When spinel Y2MgTe4 is calculated with r2SCAN, the shear modulus is 15 GPa and the Young's modulus is 41 GPa.
We ran HSE06+BSE on Al1 F5 Sn1 in Immm, #71 and found that its binding energy of the lowest direct exciton is 1.847 eV, its energy of the lowest bright exciton is 3.593 eV, its onset of strong absorption (10 per μm) is 3.411 eV, its reflectance at 589 nm is 7.471 % and its refractive index at 589 nm is 1.752.
When Rb4EuBr6 in R-3c is calculated with r²SCAN+rVV10, the magnetisation is 0.20 T.
We ran r²SCAN + SOC on PZT 60/40 (Pb5Zr3Ti2O15) in Cm, #8 and found that its valence spin splitting is 12 meV, its valence spin splitting coefficient α is 0.36 eV Å, its conduction spin splitting is 6 meV and its conduction spin splitting coefficient α is 0.21 eV Å.
We ran r2SCAN on Eu1 O8 Sr2 V2 in R-3m, #166 and found that its site moments (Eu) is 6.70 μB and its site moments (V) is 0.06 μB.
When LiNiPa2S5 in Cmc21 is calculated with r2SCAN, the mean Bader charge (Li) is 0.90 e, the mean Bader charge (Ni) is 0.33 e, the mean Bader charge (Pa) is 2.15 e and the mean Bader charge (S) is -1.11 e.
We ran HSE06 on Ba3 Bi4 Br6 I6 Sr9 in C2, #5 and found that its formation energy is -1.79 eV/atom.
We ran r2SCAN on NiSi4P4 in P1 and found that its formation energy is -0.19 eV/atom.
We ran r2SCAN on Mn2 Ni1 S4 in Fd-3m, #227 and found that its plasma frequency is 2.51 eV, its rms Fermi velocity is 3.50 ×10⁵ m/s, its resistivity times mean free path is 30.0 ×10⁻¹⁶ Ω m² and its spin polarisation of current is 100 %.
We ran BEEF-vdW on ordered Si0.5Ge0.25Sn0.25 in Cm, #8 and found that its volume is 25.9 Å³/atom.
When B1 Lu1 Ru3 in Pm-3m, #221 (in the unit cell of HfRu3B) is calculated with HISS+SOC, the lowest optical phonon at the zone centre (negative if imaginary) is 141.2 cm⁻¹.
When La2 S4 Zn1 in Pnma, #62 is calculated with HSE06, the calculated band gap is 3.58 eV.
We ran r²SCAN+U on Fe1 O6 Sr2 Ta1 in P2_1/c, #14 and found that its distance to the next valence band of its spin is 0.00 eV.
We ran r2SCAN on Ba4 Ga1 O1 in Pmn2_1, #31 and found that its site moments (Ga) is -0.03 μB.
When Ca2 Cl3 I3 In2 in Cm, #8 is calculated with vdW-DF-cx, the energy of mixing from CaInCl3 and CaInI3 in the Cmcm structure is 6.773 meV/atom.
When wurtzite-derived Mg2PN3 ((100) in-plane biaxial strain of +2%) is calculated with r²SCAN+D4, the volume is 11.0 Å³/atom. In experiments on unstrained Mg2PN3 (Cmc21), the volume is 10.87 Å³/atom (diffraction).
We ran r²SCAN+rVV10 on LaRh(010) (Cmcm) on a TeO3(12-32) (R-3c) substrate (remark: this method failed a lab check: work of separation) and found that its work of separation is 5.29 J/m².
We ran HSE06 + SOC on CB electrons in γ-magnesium silver antimonide and found that its Seebeck coefficient at 600 K (doping 1e+18 per cm³) is -1 μV/K, its Seebeck coefficient at 600 K (doping 1e+19 per cm³) is -1 μV/K, its Seebeck coefficient at 600 K (doping 1e+20 per cm³) is -3 μV/K and its Seebeck coefficient at 600 K (doping 1e+21 per cm³) is -14 μV/K.
When Hf1 Ni1 P1 in P-6m2, #187 is calculated with MS-B86bl, the volume is 14.2 Å³/atom.
When Ba2 Lu1 O6 P1 in Fm-3m, #225 is calculated with PBEsol (remark: without LO-TO splitting), the highest zone-center phonon frequency is 751 cm-1.
When Al8 Cr1 in I4/mmm, #139 is calculated with PBEsol, the net magnetic moment is 0.26 μB/atom.
We ran r2SCAN on La3 Mn1 Ni8 in R3m, #160 and found that its volume is 15.3 Å³/atom.
We ran HISS on LaNi2Ga in R-3m (on the lattice of LaNi2Si) and found that its calculated band gap is 0.00 eV.
We ran r2SCAN on Mn1 Ru6 Ta5 in Immm, #71 and found that its plasma frequency is 3.75 eV, its rms Fermi velocity is 3.36 ×10⁵ m/s, its resistivity times mean free path is 13.9 ×10⁻¹⁶ Ω m², its lowest plasma frequency is 3.56 eV, its highest plasma frequency is 4.10 eV and its resistivity times mean free path along best axis is 11.5 ×10⁻¹⁶ Ω m².
When the point defect O_i in Bi7 Nb3 O18 in P1, #1 is calculated with HSE06, the transition level above valence band (0/-2) is 1.03 eV and the transition level below conduction band (0/-2) is 2.22 eV.
When As1 B2 P1(110) in P-4m2, #115 (terminated by a half layer of B over AsP, from the bulk band edges) is calculated with HSE06, the surface ionization energy is 4.99 eV.
When interstitial Zn in ZnS in P3m1 (in the growth that favours it most) is calculated with r²SCAN with HSE06 band edges (remark: further charges may be stable), the formation energy with Fermi level in mid gap is 2.11 eV.
When gallium antimonate (GaSbO4) in I4_1md, #109 (for T = 600 K) is calculated with r2SCAN, the cubic forces at classical thermal displacements percent of harmonic is 17, the four phonon percent of heat carrying phonons scattering is 6 and the tunnelling percent of conductivity is 6.
We ran r²SCAN+rVV10 on Ni(111) bonded to CdF2(110) (fluorite structure) (remark: this method failed a lab check: a work of adhesion's change between two substrates) and found that its work of separation is 1.32 J/m², its work of adhesion (at most twice the metal's surface energy) is 1.32 J/m² and its contact angle is 118 degrees.
We ran WC on tetragonal silver thiogallate and found that its lowest optical phonon at the zone centre (negative if imaginary) is 25.86 cm⁻¹.
We ran r²SCAN with HSE06 band edges on Sm on U's site in K2UO4 in I4/mmm (remark: 4f levels left out) and found that its transition level above valence band (-1/-2) is 1.54 eV, its transition level below conduction band (-1/-2) is 2.38 eV and its transition level above valence band (-2/-3) is 3.23 eV.
When CB electrons in Cu2 S1 Se1 Te1 Zr1 in C2/m, #12 is calculated with r²SCAN + SOC (remark: The undoped crystal's own electrons and holes change the coefficient by 10 μV/K or more up to 10¹⁸ per cm³ at 300 K, up to 10¹⁹ at 600 K and up to 10²⁰ at 900 K, and the second set's often at heavier doping and lower temperature too. Those values, of which some even have their sign reversed, hang on the gap, and on giving electrons and holes the same relaxation time. r2SCAN usually makes a gap too narrow. HSE06 gives these bands a gap of 0.70 eV), the highest power factor over relaxation time (300 K) is 5.5 ×10¹⁰ W/(m K² s), the highest power factor over relaxation time (600 K) is 14 ×10¹⁰ W/(m K² s) and the highest power factor over relaxation time (900 K) is 18 ×10¹⁰ W/(m K² s).